Computed values

compound, space group, case, theory, remark, result, expt.
Ir2RuZn, "P4/mmm, no. 123", -, r²SCAN, -, shear modulus 145 GPa; Young's modulus 369 GPa; Poisson ratio 0.28; density 16.5 g/cm³; hydrostatic bulk modulus 270 GPa; universal anisotropy index 0.49, -
Ni2Zn3, P4/mmm, -, r²SCAN, -, colour CIELAB (L*) 81; colour CIELAB (a*) -1; colour CIELAB (b*) 14; colour CIELAB (C*) 14, -
Pt5Si, "C2/m, no. 12", -, r²SCAN, -, reflectance (450 nm) 55 %; reflectance (550 nm) 62 %; reflectance (633 nm) 65 %; reflectance (650 nm) 66 %, -
AsSbSr2Zn, "Cmc2_1, no. 36", -, r²SCAN+rVV10, without LO-TO splitting, top optical phonon 227 cm⁻¹, -
Mn2NiRh5, Pbam, -, r²SCAN, -, theoretical band gap 0.0 eV, -
HgN6, "P2_1/c, no. 14", under biaxial strain of +0.75% in the (100) plane, rev-vdW-DF2, -, longest distance from N to its first shell of neighbours 1.231 Å; strain normal to the (100) plane -0.942 %, -
yavapaiite-type GeO8P2Sr, "C2/m, no. 12", electrons in the conduction band, r²SCAN + spin-orbit coupling, -, "highest power factor over relaxation time (with a coefficient of at least 100 microvolt per K, 300 K) 3.5 ×10¹⁰ W/(m K² s); highest power factor over relaxation time (with a coefficient of at least 100 microvolt per K, 600 K) 20 ×10¹⁰ W/(m K² s)", -
Ag2MgSbSe4, "I-4, no. 82", -, r²SCAN+rVV10, -, nearest neighbours (Mg–Se) 2.57 Å; nearest neighbours (Ag–Se) 2.63 Å; nearest neighbours (Sb–Se) 2.65 Å, -
wurtzite gallium mononitride, "P6_3mc, no. 186", K_Ga, DD-RSH-CAM, -, zero phonon line (electron capture at charge 0) 1.90 eV; mean phonon energy (electron capture at charge 0) 51 meV, -
InTi5S8, C2/m, -, r²SCAN, -, "electrons per atom (filled shells, In 5s) 1.8; band centre from the Fermi level (filled shells, In 5s) -4.01 eV; electrons per atom (filled shells, In 5p) 0.9; electrons per atom (filled shells, Ti 3d) 2.8; band centre from the Fermi level (filled shells, Ti 3d) -3.09 eV; electrons per atom (filled shells, S 3p) 4.6", -
H4Li2NNaO8S2, "C2, no. 5", -, HSE06, -, theoretical least direct gap 7.24 eV; theoretical band gap with spin-orbit coupling 7.16 eV, -
Y2Se5, Cmcm, -, r²SCAN+rVV10, -, colour CIELAB (L*) 82; colour CIELAB (a*) -8; colour CIELAB (b*) 39; colour CIELAB (C*) 39, -
herzenbergite (stannous sulfide), -, under biaxial strain of +1% in the (100) plane, PBEsol on HSE06 bands + spin-orbit coupling, -, "electron mobility at 300 K (mean over directions) 185.1 cm²/(V s); electron mobility at 300 K (in the strained plane, on average) 207.2 cm²/(V s); electron mobility at 300 K (normal to the strained plane) 140.8 cm²/(V s); hole mobility at 300 K (mean over directions) 22.92 cm²/(V s); hole mobility at 300 K (in the strained plane, on average) 32.01 cm²/(V s); hole mobility at 300 K (normal to the strained plane) 4.736 cm²/(V s)", "unstrained SnS (Pnma): hole mobility 90 cm²/(V s) (295 K); unstrained SnS (orthorhombic, Pnma): electron mobility 13 cm²/(V s)"
Co6Fe5Zn, "Immm, no. 71", -, r²SCAN, -, resistivity times mean free path along worst axis 16.1 ×10⁻¹⁶ Ω m²; spin polarisation of current 100 %, -
LaMnN3, C2/m, -, HSE06, -, theoretical band gap 1.9 eV, -
cadmium tin diphosphide chalcopyrite, -, -, r²SCAN+rVV10, -, highest phonon frequency 360 cm-1; highest longitudinal phonon frequency at gamma 360 cm-1; mean phonon frequency 202 cm-1; Debye temperature of the mean phonon frequency 387 K; widest phonon gap 94 cm-1; zero point energy 37.5 meV/atom, Debye temperature 264 K (chalcopyrite)
Au2IrMg5, "Pbam, no. 55", -, r²SCAN, -, unscreened plasma energy of free electrons 4.54 eV; least unscreened plasma energy over polarisations 4.01 eV; lowest plasmon 11.12 eV; plasmonic quality −ε1/ε2 at 633 nm 0.62; sunlight absorbed by an opaque piece 29 %; daylight through a 10 nm film 22 %, -
Al6Pd5, "C2/m, no. 12", -, PET-MAD-S 1.6 (machine-learned potential), -, bulk modulus 137 GPa, -
TaON(11-1) with a HfN(100) overlayer, -, -, r²SCAN+rVV10, -, shortest distance across 2.06 Å; interface dipole -2.15 eV, -
Ge4Ni4Sr3, "Immm, no. 71", "(100)-oriented surface, top layer Ge4Ni4Sr3, then Ge4Ni4Sr3", r²SCAN, -, outer atoms move out from slab middle (Ni) -0.27 Å, -
Al2CuFe3, "Amm2, no. 38", -, PBEsol, -, shear modulus 74 GPa; Young's modulus 192 GPa, -
Ca0.5Sr0.5SiO3, P-1, random alloy, r²SCAN, -, mean nearest neighbour distances (Ca–O) 2.48 Å; mean nearest neighbour distances (Sr–O) 2.57 Å, -
Zn3Zr, "P6_3/mmc, no. 194", -, r²SCAN, -, shear modulus 41.0 GPa; Young's modulus 110 GPa; Poisson ratio 0.34; density 7.45 g/cm³; hydrostatic bulk modulus 112 GPa; universal anisotropy index 0.86, -
Al2CaSSe3, "Ccc2, no. 37", -, TPSS, doubtful: it includes the strain energy of another functional's geometry, energy of mixing from CaAl2Se4 and CaAl2S4 in the Cccm structure 7.857 meV/atom, -